Calculated properties

We ran DFT-LDA on orthorhombic Sr$_{3}$SiO [Imma] and found that its volume is 23.9 Å³/atom. When Sr3SiO (Pnma) is measured, the volume is 25.54 Å³/atom (diffraction).

We ran HSE06, as a correction to r²SCAN+rVV10 on the (110) surface of Mg2SnGeP4 [I-4] and found that its surface ionisation energy by HSE06 is 5.83 eV and its surface electron affinity by HSE06 is 3.58 eV.

When orthorhombic Mg$_{3}$Pd$_{2}$Zn$_{3}$ [Cmcm] is calculated with r2SCAN meta-GGA, the formation energy is -0.38 eV/atom.

We ran r²SCAN+rVV10 on an orthorhombic SrLaAgSeS$_{2}$(010) slab [Cmcm] (terminated by Sr over 2 S) and found that its outer atoms move out from slab middle (Sr) is -0.48 Å.

We ran r2SCAN meta-GGA on cubic NiIrP [F-43m] and found that its plasma frequency is 6.05 eV, its rms Fermi velocity is 6.07 ×10⁵ m/s and its resistivity times mean free path is 9.42 ×10⁻¹⁶ Ω m².

When the F$_\text{O}$–Mg$_\text{Hf}$ pair in ferroelectric orthorhombic HfO$_{2}$ is calculated with HSE06 hybrid DFT, the binding energy (positive if they attract) (Fermi level at mid-gap) is 0.92 eV.

When Cl on O's site in amorphous SrTiO3 (mean over sites, Fermi level at the valence band's top, against Cl2 molecules and O2 molecules) is calculated with HSE06 hybrid DFT (remark: this method failed its lab check; a learned potential made the glass), the formation energy (charge +1) is -1.34 eV and the formation energy (charge 0) is 2.55 eV.

When Mn5CoNi [R3m] is calculated with DFT-LDA, the computed band gap is 0.00 eV.